First-principles data

Cu3Zn2Al5 in Cm, +2.4% [001] uniaxial strain, lateral dimensions fixed | PBEsol | theoretical electronic band gap: 0.0 eV
Ba2TiPoO6 in R-3 | an optimally tuned hybrid with spin-orbit coupling | theoretical electronic band gap: 2.8 eV
Y3IrI2Br in P21/m | r2SCAN+rVV10 | theoretical electronic band gap: 0.0 eV
NaOH·H2O in Pc | rev-vdW-DF2 | theoretical electronic band gap: 4.3 eV
LiNbOCl4 in C2 | HSE06 | theoretical electronic band gap: 3.8 eV
diamond-cubic Ge in Fd-3m, at 2 GPa | SCAN | theoretical electronic band gap: 0.4 eV
RuSi2P2 in Cc | HSE06 | theoretical electronic band gap: 1.0 eV
(10-10)-oriented KAgBr2 surface in P-3m1, 7.3 Å thick | PBEsol | theoretical electronic band gap: 2.2 eV
CdZn2Se3 in I-4m2 | HSE06@PBE | theoretical electronic band gap: 1.9 eV
Na2AgAlP2 in Ibam | HSE06 | theoretical electronic band gap: 1.8 eV
MnSbO2(OH) in Cc | r2SCAN+U | theoretical electronic band gap: 2.5 eV
hexagonal disilver oxide | rSCAN | theoretical electronic band gap: 0.0 eV [experimental value: Ag2O (Pn-3m): band gap 1.4 eV]
zinc-blende CdTe in F-43m, -3% uniaxial strain along [111] | GW (G₀W₀@PBE) | theoretical electronic band gap: 1.3 eV [experimental value: unstrained CdTe (F-43m): band gap 1.5 eV (bulk)]
CsLiTa2O6 in Fm-3m, pressure: 2.5 GPa | HSE06@PBE | theoretical electronic band gap: 3.9 eV
Hf3Hg2B4 in P-6m2 | r2SCAN+rVV10 | theoretical electronic band gap: 0.0 eV
gallium monoarsenide, +2% equibiaxial strain in (110) | PBEsol (remark: doubtful: the gap is so narrow that the bands may be crossed or inverted) | theoretical electronic band gap: 0.1 eV [experimental value: unstrained GaAs (zincblende, F-43m): band gap 1.43 eV]
lead(II) metasilicate in R3m | HSE06 | theoretical electronic band gap: 5.0 eV
NaTl2InF6 in Fm-3m | HSE06 with spin-orbit coupling | theoretical electronic band gap: 5.4 eV
PdIn2I8 in C2/m | HSE06 | theoretical electronic band gap: 1.8 eV
Hg2STe in P3m1, -0.5% biaxial strain in the (0001) plane | PBEsol | theoretical electronic band gap: 0.0 eV
2H-WS2 in P63/mmc | HSE06@PBE | theoretical electronic band gap: 1.5 eV [experimental value: band gap 1.4 eV (layered van der Waals crystal, 300 K, ionic liquid-gated ambipolar transistor transfer curves)]
AgUO2(PO4) in P4/nmm | r²SCAN | theoretical electronic band gap: 2.1 eV
Cs3AuCdH4 in I4/mcm | r2SCAN+rVV10 | theoretical electronic band gap: 2.8 eV
YIn3Cl6 in P2_1 | r2SCAN+rVV10 | theoretical electronic band gap: 3.1 eV